Q: What does DFT-r2SCAN give for CaZn5 (P6/mmm, #191)?
A: The ρ_a(300 K) is 14 μΩ-cm and the c-axis resistivity at room temperature is 9.4 μΩ-cm.

Task: estimate the Hartree-Fock result for CaMgV4O10 (Amm2, #38) (remark: doubtful: the cell and its end members may not have kept one structure).
Answer: mixing energy relative to MgV2O5 and CaV2O5 in the Cmcm structure 21.89 meV/atom

Task: estimate the DFT-HSE06 result for Ti2Pt3Cu3 (R32, #155) (remark: doubtful: it includes the strain energy of another functional's geometry).
Answer: formation energy from the elements -0.65 eV per atom

Q: What does DFT-r2SCAN give for Zr2Mn3Sn (P63/mmc, #194)?
A: The calculated E_g (with SOC) is 0.00 eV.

Q: What does r2SCAN+rVV10 give for La7As5P (Cmcm, #63)?
A: The shortest La–As bond length is 2.93 angstrom and the shortest La–P bond length is 3.01 angstrom.

Task: estimate the DFT-r2SCAN result for SnB2O3F2 (P31m, #157) (remark: signs depend on the cell's orientation).
Answer: r33^ion 5.30 pm/V, r51^ion 2.21 pm/V, r13^ion 1.84 pm/V and r11^ion 0.91 pm/V

Task: estimate the DFT-r2SCAN result for Dy3CoGaS7 (P63, #173).
Answer: electron effective mass in the ab plane 23 m0 and electron effective mass along c 3.0 m0

Q: What does DFT-r2SCAN give for MoCrP2 (P63/mmc, #194)?
A: The crystallographic density D_x is 6.07 g/cc, the energy relative to competing phases is 14 meV/atom, the cohesive energy of the solid is 4.60 eV per atom and the DOS at E_F is 0.31 per eV per atom.

Q: What does DFT-HSE06 give for a zinc divacancy in zinc(II) oxide (ZnO) (remark: the host may rearrange around v_Zn–v_Zn(0))?
A: The spin magnetic moment in the 0 charge state is 2 Bohr magnetons.

Q: What does r2SCAN+rVV10 shifted to the HSE06 gap give for Rb4Th2(P2Se6)3 (P-1, #2)?
A: The principal refractive index at 589 nm (39° from b) is 2.64, the refractive index at 589 nm at 11° to the c axis is 2.74 and the refractive index at 589 nm in a direction 43° from the a axis is 2.88.

Task: estimate the r2SCAN+rVV10 result for silicon ditelluride (SiTe2) (I-42d, #122) (300 K).
Answer: median mean free path (MFP) of heat-conducting phonons 29 nm, median heat-carrier speed 1.4 km s⁻¹ and median τ_ph (heat carriers) 20 ps

Task: estimate the DFT-r2SCAN result for Y2FeSn4 (Amm2, #38).
Answer: intraband plasma frequency 2.14 eV, rms Fermi velocity ⟨v_F²⟩^(1/2) 3.18 ×10⁵ m/s, electrical resistivity times electron MFP 36.6 ×10⁻¹⁶ Ω m², smallest principal plasma frequency 1.32 eV, Drude plasma energy (maximum over directions) 3.00 eV and figure of merit ρλ along the optimal transport axis 19.7 ×10⁻¹⁶ Ω m²

Q: What does DFT-r2SCAN give for SrNbRuAs2 (I-4m2, #119)?
A: The resistivity–mean free path product along the worst axis is 127 ×10⁻¹⁶ Ω m².

Q: What does DFT-r2SCAN give for Ba5Ga4 (C2/m, #12)?
A: The average volume per atom is 35.2 Å^3/atom.

When AuIn2 (Fm-3m) is measured, the band gap is 0 eV (a metal, no gap).
Task: estimate the DFT-r2SCAN result for AuIn2 (I4/mcm, #140).
Answer: calculated VBM–CBM gap 0.00 eV

Q: What does vdW-DF3-opt2 give for Cs2AuBr (Fm-3m, #225)?
A: The C44 is 10.26 GPa, the ν_VRH is 0.235, the longitudinal wave velocity of the polycrystalline aggregate is 2.215 km s⁻¹, the transverse sound velocity v_t of the polycrystalline aggregate is 1.304 km s⁻¹ and the Θ_D (elastic) is 127.7 K.

Task: estimate the DFT-r2SCAN result for KGd2NbO6 (C2/m, #12).
Answer: energy above hull (E_hull) 0.0 meV/atom, cohesive energy of the solid 6.50 eV per atom and crystallographic density D_x 6.27 g/cc

Q: What does DFT-HSE06 give for Ta3Pt4Cu (Pmmm, #47)?
A: The formation energy from the elements is -0.59 eV per atom.

Task: estimate the DFT-HSE06 result for BaPuBr4 (C2/c, #15).
Answer: calculated VBM–CBM gap 1.33 eV

Task: estimate the DFT-r2SCAN result for Ag6SnF12 (R-3, #148).
Answer: silver phonon band centre 100 1/cm, tin phonon band centre 211 1/cm and fluorine phonon band centre 230 1/cm

Task: estimate the r2SCAN+rVV10 result for Ti3NbSe8 (R-3m, #166).
Answer: imaginary part of the interband dielectric function at 3 eV 6.3 and imaginary part of the interband dielectric function at 5 eV 10

Task: estimate the r2SCAN with hybrid band edges result for the amorphous Ti0.8Hf0.2O1.45N0.36/gallium nitride interface (remark: a learned potential made the glass; this method failed a lab check: barrier for electrons).
Answer: conduction band offset (Ti0.8Hf0.2O1.45N0.36 relative to GaN) 0.434 eV

Q: What does r2SCAN + SOC give for LaTeF (P63/mmc, #194) (remark: The undoped crystal's own electrons and holes change the coefficient by 10 μV/K or more up to 10¹⁸ per cm³ at 900 K, and the second set's often at heavier doping and lower temperature too. Those values hang on the gap, and on giving electrons and holes the same relaxation time. r2SCAN usually makes a gap too narrow. HSE06 gives these bands a gap of 1.36 eV)?
A: The undoped Seebeck coefficient at 600 K in the density-of-states scattering model is -469 μV K⁻¹ and the undoped Seebeck coefficient at 900 K in the density-of-states scattering model is -362 μV K⁻¹.

Q: What does r2SCAN+rVV10 give for Bi16Te3 (R-3m, #166)?
A: The mean Bader charge on bismuth atoms is 0.10 e and the mean Bader charge on tellurium atoms is -0.54 e.